{"compound": "TiMo2Si2C5", "space_group": "R3m", "method": "r2SCAN meta-GGA", "length of lattice vector a [angstrom]": 3.169, "c [angstrom]": 40.69, "density [g/cm3]": 5.012, "mean nearest-neighbour (NN) spacing [angstrom]": 1.940, "smallest first-neighbour distance of titanium [angstrom]": 1.975, "maximum first-shell bond length around titanium [angstrom]": 2.115}
{"compound": "Cd8SSe2Te5", "space_group": "Pmm2", "method": "HSE06 hybrid DFT", "length of lattice vector a [angstrom]": 4.508, "unit-cell parameter b [angstrom]": 18.06, "c [angstrom]": 6.355, "density [g/cm3]": 5.542, "mean nearest-neighbour (NN) spacing [angstrom]": 2.710}
{"compound": "thortveitite-type Sc2Ge2O7", "space_group": "C2/m", "system": "at p = 3 GPa", "method": "HSE06 hybrid DFT", "length of lattice vector a [angstrom]": 6.524, "unit-cell parameter b [angstrom]": 8.654, "c [angstrom]": 4.894, "density [g/cm3]": 4.274, "mean nearest-neighbour (NN) spacing [angstrom]": 1.795, "smallest first-neighbour distance of scandium [angstrom]": 2.065}
{"compound": "MgPd6Ga8", "system": "(10-11) film, about 12 Å thick (on the ordered crystal's own axes)", "method": "DFT (PBEsol)", "length of lattice vector a [angstrom]": 6.673, "unit-cell parameter b [angstrom]": 6.673, "mean nearest-neighbour (NN) spacing [angstrom]": 2.495, "vertical height h between the lowest and highest atoms [angstrom]": 10.54}
{"compound": "PdAg2Cu3Sn6", "space_group": "P3m1", "method": "r2SCAN meta-GGA", "length of lattice vector a [angstrom]": 4.187, "c [angstrom]": 16.08, "density [g/cm3]": 8.334, "mean nearest-neighbour (NN) spacing [angstrom]": 2.661, "smallest first-neighbour distance of palladium [angstrom]": 2.628, "maximum first-shell bond length around palladium [angstrom]": 2.828}
{"compound": "tetragonal GeO2", "system": "uniaxial [001] strain of -0.8%", "method": "r2SCAN meta-GGA", "length of lattice vector a [angstrom]": 4.426, "c [angstrom]": 2.855, "density [g/cm3]": 6.213, "mean nearest-neighbour (NN) spacing [angstrom]": 1.875, "smallest first-neighbour distance of germanium [angstrom]": 1.875, "maximum first-shell bond length around germanium [angstrom]": 1.915, "observed": "unstrained GeO2 (rutile, P42/mnm): a = 4.39, c = 2.86 Å, density 6.28 g/cm³ (298 K)"}
{"compound": "InGa6P3As4", "space_group": "R3m", "system": "under biaxial strain of +3% in the (0001) plane", "method": "r2SCAN meta-GGA", "length of lattice vector a [angstrom]": 4.107, "c [angstrom]": 67.57, "density [g/cm3]": 4.673, "mean nearest-neighbour (NN) spacing [angstrom]": 2.424, "smallest first-neighbour distance of phosphorus [angstrom]": 2.354, "maximum first-shell bond length around phosphorus [angstrom]": 2.532}
{"compound": "PtNiCu6", "space_group": "C2/m", "method": "r2SCAN meta-GGA", "length of lattice vector a [angstrom]": 7.980, "unit-cell parameter b [angstrom]": 3.649, "c [angstrom]": 7.314}
{"compound": "Ni2Pd4Ge3", "space_group": "Amm2", "system": "-2% biaxial strain in the (001) plane", "method": "r2SCAN meta-GGA", "length of lattice vector a [angstrom]": 3.107, "unit-cell parameter b [angstrom]": 11.62, "c [angstrom]": 6.949, "density [g/cm3]": 10.07, "mean nearest-neighbour (NN) spacing [angstrom]": 2.462, "smallest first-neighbour distance of nickel [angstrom]": 2.536}
{"compound": "Co2NiB", "space_group": "C2", "system": "Pd incorporated on the Ni sublattice, 1 of 8 replaced", "method": "DFT (PBEsol)", "length of lattice vector a [angstrom]": 11.91, "unit-cell parameter b [angstrom]": 4.126, "c [angstrom]": 8.455, "doped-site bond distance d_avg, averaged over the 13 nearest neighbours [angstrom]": 2.462, "volumetric strain based on volume per atom [%]": 1.815}
{"compound": "ZnSO4·7H2O", "space_group": "P212121", "method": "PBE0", "length of lattice vector a [angstrom]": 6.761, "unit-cell parameter b [angstrom]": 11.921, "c [angstrom]": 12.136}
{"compound": "SrMoF6", "space_group": "C2/m", "method": "DFT (PBEsol)", "length of lattice vector a [angstrom]": 6.769, "unit-cell parameter b [angstrom]": 6.566, "c [angstrom]": 5.467, "density [g/cm3]": 4.310, "mean nearest-neighbour (NN) spacing [angstrom]": 2.019, "lattice angle β of the conventional cell [degrees]": 109.3}
{"compound": "Hf2W2N3", "space_group": "Imm2", "system": "under biaxial strain of -2% in the (010) plane", "method": "r2SCAN meta-GGA", "length of lattice vector a [angstrom]": 4.287, "unit-cell parameter b [angstrom]": 4.446, "c [angstrom]": 8.508, "density [g/cm3]": 15.70, "mean nearest-neighbour (NN) spacing [angstrom]": 2.130, "smallest first-neighbour distance of tungsten [angstrom]": 2.107}
{"compound": "rock salt ZrN", "system": "H incorporated on the N sublattice, 1 of 16 replaced", "method": "r2SCAN meta-GGA", "length of lattice vector a [angstrom]": 4.587, "doped-site bond distance d_avg, averaged over the 6 nearest neighbours [angstrom]": 2.281, "volumetric strain based on volume per atom [%]": -0.075}
{"compound": "HfSn2S5Se", "space_group": "Cm", "system": "at 1.5 GPa", "method": "r²SCAN+rVV10", "length of lattice vector a [angstrom]": 13.33, "unit-cell parameter b [angstrom]": 3.651, "c [angstrom]": 8.546, "density [g/cm3]": 5.383, "mean nearest-neighbour (NN) spacing [angstrom]": 2.556, "smallest first-neighbour distance of tin [angstrom]": 2.547}
{"compound": "Ti2Fe3Sb2", "space_group": "R3m", "method": "r2SCAN meta-GGA", "length of lattice vector a [angstrom]": 4.189, "c [angstrom]": 20.37, "density [g/cm3]": 8.156, "mean nearest-neighbour (NN) spacing [angstrom]": 2.537, "minimum distance between any two atoms [angstrom]": 2.511}
{"compound": "Sc5SiSeS3", "space_group": "Cm", "method": "r2SCAN meta-GGA", "length of lattice vector a [angstrom]": 11.90, "unit-cell parameter b [angstrom]": 5.317, "c [angstrom]": 8.410, "density [g/cm3]": 3.773, "mean nearest-neighbour (NN) spacing [angstrom]": 2.608, "lattice angle β of the conventional cell [degrees]": 134.9}
{"compound": "ScAgV2O7", "space_group": "C2", "method": "HSE06 hybrid DFT", "length of lattice vector a [angstrom]": 7.325, "unit-cell parameter b [angstrom]": 8.652, "c [angstrom]": 4.944, "density [g/cm3]": 3.999, "mean nearest-neighbour (NN) spacing [angstrom]": 1.789, "lattice angle β of the conventional cell [degrees]": 103.6}
{"compound": "Sc8Si3Te4Se", "space_group": "R-3m", "method": "r2SCAN meta-GGA", "length of lattice vector a [angstrom]": 7.985, "c [angstrom]": 20.04}
{"compound": "CaP2N4", "space_group": "Cc", "method": "HSE06 hybrid DFT", "length of lattice vector a [angstrom]": 6.927, "unit-cell parameter b [angstrom]": 11.53, "c [angstrom]": 5.324}
{"compound": "TaFeCo4", "space_group": "F-43m", "system": "Sc incorporated on the Ta sublattice, 1 of 4 replaced", "method": "r2SCAN meta-GGA", "length of lattice vector a [angstrom]": 6.647, "doped-site bond distance d_avg, averaged over the 16 nearest neighbours [angstrom]": 2.815, "volumetric strain based on volume per atom [%]": 1.216}
{"compound": "MnGa2Se4", "space_group": "I-4", "system": "+0.5% uniaxial strain along [001]", "method": "HSE06 hybrid DFT", "length of lattice vector a [angstrom]": 5.733, "c [angstrom]": 10.91, "density [g/cm3]": 4.726, "mean nearest-neighbour (NN) spacing [angstrom]": 2.444, "smallest first-neighbour distance of gallium [angstrom]": 2.423, "maximum first-shell bond length around gallium [angstrom]": 2.424, "observed": "unstrained MnGa2Se4 (defect chalcopyrite, I-4): a = 5.677, c = 10.761 Å"}
{"compound": "Au7AgCuSn3", "space_group": "Imm2", "system": "uniaxial [010] strain of +2.4%", "method": "r2SCAN meta-GGA", "length of lattice vector a [angstrom]": 4.175, "unit-cell parameter b [angstrom]": 4.337, "c [angstrom]": 24.59, "density [g/cm3]": 14.22, "mean nearest-neighbour (NN) spacing [angstrom]": 2.899, "smallest first-neighbour distance of copper [angstrom]": 2.797}
{"compound": "ordered Ta1.75Nb0.25N", "space_group": "P3m1", "system": "O incorporated on the N sublattice (site 4 of 4), 1 of 16 replaced", "method": "r2SCAN meta-GGA", "length of lattice vector a [angstrom]": 3.077, "c [angstrom]": 19.61, "doped-site bond distance d_avg, averaged over the 6 nearest neighbours [angstrom]": 2.236, "volumetric strain based on volume per atom [%]": -0.001}
{"compound": "Ga4Al2BP7", "space_group": "R3m", "method": "r2SCAN meta-GGA", "length of lattice vector a [angstrom]": 3.779, "c [angstrom]": 65.02, "density [g/cm3]": 3.472, "mean nearest-neighbour (NN) spacing [angstrom]": 2.275}
{"compound": "ordered Sn0.125Si0.875", "space_group": "P-4m2", "method": "r2SCAN meta-GGA", "length of lattice vector a [angstrom]": 3.940, "c [angstrom]": 11.19, "density [g/cm3]": 3.015, "mean nearest-neighbour (NN) spacing [angstrom]": 2.394, "smallest first-neighbour distance of tin [angstrom]": 2.543, "maximum first-shell bond length around tin [angstrom]": 2.543}
{"compound": "MgFe2O4", "space_group": "Imma", "method": "r²SCAN+D4", "length of lattice vector a [angstrom]": 5.878, "unit-cell parameter b [angstrom]": 5.911, "c [angstrom]": 8.308}
{"compound": "Sc5Ge3", "space_group": "P63/mcm", "system": "under biaxial strain of +1.5% in the (0001) plane", "method": "r2SCAN meta-GGA", "length of lattice vector a [angstrom]": 8.055, "c [angstrom]": 5.862, "density [g/cm3]": 4.463, "mean nearest-neighbour (NN) spacing [angstrom]": 2.788, "smallest first-neighbour distance of germanium [angstrom]": 2.755, "maximum first-shell bond length around germanium [angstrom]": 3.414, "observed": "unstrained Sc5Ge3 (Mn5Si3 type, P63/mcm): a = 7.939, c = 5.883 Å (x-ray diffraction)"}
{"compound": "Fe2MnPd", "space_group": "Fm-3m", "system": "at p = 5 GPa", "method": "DFT (PBEsol)", "remark": "doubtful", "length of lattice vector a [angstrom]": 5.775, "density [g/cm3]": 9.416, "mean nearest-neighbour (NN) spacing [angstrom]": 2.501, "smallest first-neighbour distance of palladium [angstrom]": 2.501, "maximum first-shell bond length around palladium [angstrom]": 2.501, "(V − V_0)/V_0 [%]": -2.724}
{"compound": "Heusler Co2FeGe", "space_group": "Fm-3m", "method": "r²SCAN+D4", "length of lattice vector a [angstrom]": 5.688, "observed": "a = 5.738 Å (Heusler)"}
{"compound": "Mn5Al", "space_group": "Cmmm", "method": "DFT (PBEsol)", "length of lattice vector a [angstrom]": 3.881, "unit-cell parameter b [angstrom]": 8.799, "c [angstrom]": 3.885}
{"compound": "B2 HfRh", "method": "vdW-DF2", "length of lattice vector a [angstrom]": 3.339, "observed": "a = 3.227 Å (experimental value quoted from Pearson's Handbook)"}